{"compound": "NbW7", "space_group": "P4/mmm", "system": "at 8 GPa", "method": "DFT (r2SCAN)", "length of lattice vector a [Å]": 4.465, "cell length c [Å]": 6.304, "ρ [g/cm³]": 18.23, "mean NN distance [Å]": 2.729, "shortest bond length from W to its first coordination sphere [Å]": 2.726, "distance from W to its farthest first-shell neighbor [Å]": 2.739}
{"compound": "rhombohedral perovskite KNbO₃", "system": "lithium substituting for niobium, 1 out of 7", "method": "DFT (r2SCAN)", "length of lattice vector a [Å]": 5.714, "cell length c [Å]": 7.026, "mean distance between the dopant and its 6 nearest neighbours [Å]": 2.142, "change in average atomic volume [%]": 1.790}
{"compound": "Sc-Zr-Au-Zn compound ScZrAuZn", "space_group": "P4mm", "system": "yttrium substituting for zirconium, 1 out of 8", "method": "DFT (PBEsol)", "length of lattice vector a [Å]": 3.349, "cell length c [Å]": 6.641, "mean distance between the dopant and its 14 nearest neighbours [Å]": 3.147, "change in average atomic volume [%]": 1.088}
{"compound": "Mg2CuGaSe4", "space_group": "I-4", "system": "at 2 GPa", "method": "hybrid DFT (HSE06)", "length of lattice vector a [Å]": 5.723, "cell length c [Å]": 11.43, "ρ [g/cm³]": 4.418, "mean NN distance [Å]": 2.442, "shortest bond length from Mg to its first coordination sphere [Å]": 2.533, "distance from Mg to its farthest first-shell neighbor [Å]": 2.551}
{"compound": "Cd₃SSe₂", "space_group": "P3m1", "method": "DFT (r2SCAN)", "length of lattice vector a [Å]": 4.278, "cell length c [Å]": 20.98, "ρ [g/cm³]": 5.264, "mean NN distance [Å]": 2.606}
{"compound": "B1 TaC", "system": "biaxially strained by -1.2% in the (111) plane", "experiment": "unstrained TaC (Fm-3m): a = 4.456 Å; unstrained TaC (fcc, Fm-3m): density = 14.48 g/cm³", "method": "DFT (r2SCAN)", "length of lattice vector a [Å]": 4.439, "ρ [g/cm³]": 14.66, "mean NN distance [Å]": 2.219, "shortest bond length from Ta to its first coordination sphere [Å]": 2.219, "distance from Ta to its farthest first-shell neighbor [Å]": 2.219, "perpendicular strain ε_⊥ along the (111) normal [%]": 0.820}
{"compound": "scandium zirconium titanium phosphide (ScZrTi₂P₂)", "space_group": "I4mm", "method": "DFT (r2SCAN)", "length of lattice vector a [Å]": 3.707, "cell length c [Å]": 14.42, "ρ [g/cm³]": 4.924, "mean NN distance [Å]": 2.656, "minimum atomic pair distance r_min [Å]": 2.621}
{"compound": "AgCO₃", "space_group": "R3̄c", "system": "biaxially strained by +3% in the (0001) plane", "method": "DFT (r2SCAN)", "length of lattice vector a [Å]": 5.113, "cell length c [Å]": 15.30, "ρ [g/cm³]": 4.829, "mean NN distance [Å]": 1.496, "shortest bond length from Ag to its first coordination sphere [Å]": 2.326, "distance from Ag to its farthest first-shell neighbor [Å]": 2.326}
{"compound": "tantalum iron antimonide (Ta₆FeSb₂)", "space_group": "P6̄2m", "method": "DFT (PBEsol)", "length of lattice vector a [Å]": 7.321, "cell length c [Å]": 3.416, "ρ [g/cm³]": 14.51, "mean NN distance [Å]": 2.667}
{"compound": "Ga₂PSb", "space_group": "P3m1", "system": "uniaxial strain ε = +0.5% along [11̄00]", "method": "DFT (r2SCAN)", "length of lattice vector a [Å]": 4.096, "cell length c [Å]": 6.758, "ρ [g/cm³]": 4.958, "mean NN distance [Å]": 2.444, "shortest bond length from P to its first coordination sphere [Å]": 2.370, "distance from P to its farthest first-shell neighbor [Å]": 2.471}
{"compound": "hafnium tantalum niobium nitride (Hf₃Ta₂NbN₆)", "space_group": "P3m1", "system": "oxygen substituting for nitrogen (site 4 of 6), 1 out of 24", "method": "DFT (r2SCAN)", "length of lattice vector a [Å]": 3.034, "cell length c [Å]": 16.69, "mean distance between the dopant and its 6 nearest neighbours [Å]": 2.283, "change in average atomic volume [%]": 0.107}
{"compound": "Mg-Au-Ag compound Mg₂AuAg", "space_group": "Fm3̄m", "system": "calcium substituting for magnesium, 1 out of 16", "method": "DFT (r2SCAN)", "length of lattice vector a [Å]": 6.611, "mean distance between the dopant and its 8 nearest neighbours [Å]": 2.973, "change in average atomic volume [%]": 2.359}
{"compound": "2H-TaSe₂", "system": "uniaxial strain ε = +0.8% along [11̄00]", "experiment": "unstrained TaSe2 (2H, P63/mmc): a = 3.437 Å, density = 8.66 g/cm³", "method": "r2SCAN+D3(BJ)", "length of lattice vector a [Å]": 3.466, "cell length c [Å]": 12.96, "ρ [g/cm³]": 8.389, "mean NN distance [Å]": 2.591, "shortest bond length from Se to its first coordination sphere [Å]": 2.591, "distance from Se to its farthest first-shell neighbor [Å]": 2.599}
{"compound": "B11 TiAu", "space_group": "P4/nmm", "experiment": "a = 3.335, c = 6.028 Å", "method": "HSEsol", "length of lattice vector a [Å]": 3.265, "cell length c [Å]": 6.101}
{"compound": "MnP-type PdGe", "space_group": "Pnma", "experiment": "a = 5.782, b = 3.481, c = 6.259 Å (diffraction, on the paper's own axes)", "method": "revPBE", "length of lattice vector a [Å]": 5.896, "lattice constant b [Å]": 3.583, "cell length c [Å]": 6.392}
{"compound": "Cu₂SnGeO₆", "space_group": "Pmm2", "system": "biaxially strained by -0.5% in the (001) plane", "method": "r2SCAN+D3(BJ)", "length of lattice vector a [Å]": 3.061, "lattice constant b [Å]": 7.739, "cell length c [Å]": 4.979, "ρ [g/cm³]": 5.833, "mean NN distance [Å]": 1.880, "shortest bond length from Sn to its first coordination sphere [Å]": 1.954}